Benchmark for alpha-cristobalite SiO2

C13. Calculations give -9.2 GPa with PET-OMAD-S (machine-learned potential) and -7 GPa with PBEsol. Measurements give -4.4 GPa (single crystal, Brillouin scattering).

Debye temperature. Calculations give 528.2 K with PET-OMAD-S (machine-learned potential) and 546.2 K with PBEsol. Measurements give 475 K (α-cristobalite, calorimetric, low-temperature limit, approximate).

Electronic dielectric constant. Calculations give 2.254 with PBEsol, 2.22 with PBE and 2.315 with LDA. Experiment gives 2.202 (along c) and 2.211 (in the basal plane).

Formation energy. Calculations give -2.865 eV/atom with PBEsol, -2.695 eV/atom with PBE, -3.015 eV/atom with r²SCAN, -2.982 eV/atom with MACE-MPA-0 (machine-learned potential), -3.138 eV/atom with LDA, -2.992 eV/atom with MACE-MPA-0+D3(BJ) (machine-learned potential) and -2.688 eV/atom with PBE+D3. Experiment gives -909 kJ/mol, or -3.14 eV/atom (formation enthalpy, α-cristobalite, 298 K).

Heat capacity at 300 K. Calculations give 46.14 J/(K mol SiO2) with PBEsol. Measurements give 44.94 J/(mol K) (heat capacity, 298.15 K, evaluated compilation), 45 J/(mol K) (heat capacity, low cristobalite, 298 K), 44.2 J/(mol K) (heat capacity, α-cristobalite) and 44.953 J/(mol K) (heat capacity, low cristobalite, 298.15 K).

C44. Calculations give 71.07 GPa with PBEsol and 67.7 GPa with PET-OMAD-S (machine-learned potential). In the lab it is 67.2 GPa (single crystal, Brillouin scattering).